First-principles data

DFT (r2SCAN) predicts that MoNa3O3F3 (space group R3) ((0001)-plane biaxial strain: -3%) has a static k value of 5.6.

DFT-PBEsol gives tetragonal SrHfO3 (space group I4/mcm) (-0.75% biaxial strain in the (110) plane) a static k value of 40.0. Experimentally, unstrained SrHfO3 (orthorhombic perovskite, Pnma) has a static permittivity of 26.2 (300 K, parallel-plate capacitance).

DFT (r2SCAN) predicts that PdCs2Se2 (space group Immm) has a static k value of 9.3.

DFT-PBEsol predicts that Li2KF3 (space group I4/mmm) has a static k value of 8.7.

DFT (r2SCAN) predicts that Y2Sc4S9 (space group P-3c1) has a static k value of 19.0.

DFT-PBEsol predicts that ordered Mo0.5W0.5O3 (space group P-1) has a static k value of 29.5.

r²SCAN and r²SCAN+rVV10 predicts that GaCl2 (space group Pnna) has a static k value of 17.7.

revPBE predicts that MnTbO3 (space group Pnma) has a static k value of 23.7. Experiment gives it a static permittivity of 17.66 (single crystal, along b, 300 K, infrared reflectivity).

DFT-PBEsol predicts that BiLaCs2S4 (space group P2/m) (constrained to the Rb2LaBiS4 lattice) has a static k value of 23.2.

DFT (r2SCAN) predicts that orthorhombic LaYO3 (space group Pnma) (at 9 GPa) has a static k value of 31.3. Experimentally, LaYO3 (Pnma) has a static permittivity of 29 (film, La2O3 and Y2O3 combined 1:1).

r²SCAN+U and HSE06 gives Co2Y5O12 (space group P1) a static k value of 16.0.

r²SCAN+U and HSE06 predicts that VCr2AlO6 (space group R3) has a static k value of 12.0.